La₂Rh₂AuSi₃ [Amm2, #38]; r²SCAN; D(EF) with spin-orbit interaction: 0.51 per eV per atom
ZrNb7 [R-3m]; r²SCAN; elastic stiffness constant C11: 184 GPa; elastic stiffness constant C12: 138 GPa; elastic stiffness constant C13: 152 GPa; elastic stiffness constant C33: 171 GPa; elastic stiffness constant C44: 33.5 GPa; elastic stiffness constant C14: 18.5 GPa
Y6As2PSb3 [C2/m]; GGA-PBEsol; DOS within ~0.4 eV of EF: 0.186 states/eV per atom; shear modulus (VRH average): 45.30 GPa; E_VRH: 113.1 GPa; Poisson's ratio from the Hill-averaged bulk and shear moduli: 0.248; polycrystalline P-wave velocity: 4.827 km/s; polycrystalline shear wave velocity: 2.793 km/s
BaPtP [P21/c]; r2SCAN+rVV10; imaginary part of the interband dielectric function at 0.5 eV: 1.3; imaginary part of the interband dielectric function at 0.75 eV: 4.5; imaginary part of the interband dielectric function at 1 eV: 11; imaginary part of the interband dielectric function at 1.25 eV: 23; imaginary part of the interband dielectric function at 1.5 eV: 21; imaginary part of the interband dielectric function at 2 eV: 14
Cu₂CrInO₄ [C2/m, #12]; AM05 (remark: not the ground state); magnetic moment per atom: 0.00 μB per atom
P2S3 [Pnn2]; r2SCAN+rVV10; magnetic moment per atom: 0.00 μB per atom
ZnScTe [R3̄m, #166]; r2SCAN+rVV10; formation enthalpy: -0.86 eV per atom
Ba2MnS3 [Pnma]; r2SCAN+rVV10 shifted to the HSE06 gap; refractive index extrapolated to infinite wavelength: 2.23; electronic dielectric constant: 4.99; n(589 nm): 2.34; Δn(λ → ∞): 0.039; birefringence value (Δn) at λ = 589 nm: 0.054; Abbe number: 14
Ba₄RhTeI₂ [P2/m, #10]; r2SCAN+rVV10; average volume per atom: 41.1 Å3/atom
Cd₄S₃Te [Cm, #8]; Stillinger-Weber (force field) (remark: without LO-TO splitting); highest-frequency Γ mode without LO–TO splitting: 367 cm-1
V2W2Cr [C2/m]; r²SCAN (remark: metallic, and in good metals electrons carry most of the heat); bulk modulus divided by modulus of rigidity: 2.88; longitudinal sound velocity vL: 5.51 km/s; transverse sound velocity: 2.69 km/s; average sound velocity: 3.02 km/s; Debye temperature (ΘD): 374 K; amorphous limit of the lattice thermal conductivity: 1.0 W m-1 K-1
BiIn2Se4 [P4/nnc], at 300 K; r2SCAN+rVV10; median free path of the heat carriers: 37 nm; median group speed of heat-conducting phonon modes: 1.3 km/s; median phonon scattering time for heat-carrying modes: 32 ps
CdZnS2 [I-42d]; r²SCAN (remark: signs depend on the cell's orientation); piezoelectric strain tensor component d14: 6.6 pC/N; piezoelectric strain tensor component d36: 7.0 pC/N
anatase (titanium(IV) oxide), p-type transport; r2SCAN + SOC; Seebeck coefficient S at T = 900 K and doping concentration 1e+18 cm⁻³: 849 uV/K; Seebeck coefficient S at T = 900 K and doping concentration 1e+19 cm⁻³: 651 uV/K; Seebeck coefficient S at T = 900 K and doping concentration 1e+20 cm⁻³: 453 uV/K; Seebeck coefficient S at T = 900 K and doping concentration 1e+21 cm⁻³: 262 uV/K
PbGeSi₃ [R3m, #160]; r²SCAN; lowest optical phonon frequency at Γ (imaginary shown as negative): 35.53 cm-1
Al2Si2O5(OH)4 [Cc]; r2SCAN+rVV10; maximum phonon frequency: 3868 cm-1; highest longitudinal-optic mode frequency at the Brillouin zone centre: 3868 cm-1; average phonon frequency ⟨ω⟩: 786 cm-1; Debye temp. (from avg. phonon frequency): 1509 K; largest frequency gap in the phonon band structure: 2582 cm-1; zero-point energy (ZPE): 146.2 meV/atom; vs experiment: Al2Si2O5(OH)4 (P1): Debye temperature 500 K (powder, calorimetric, adiabatic calorimetry)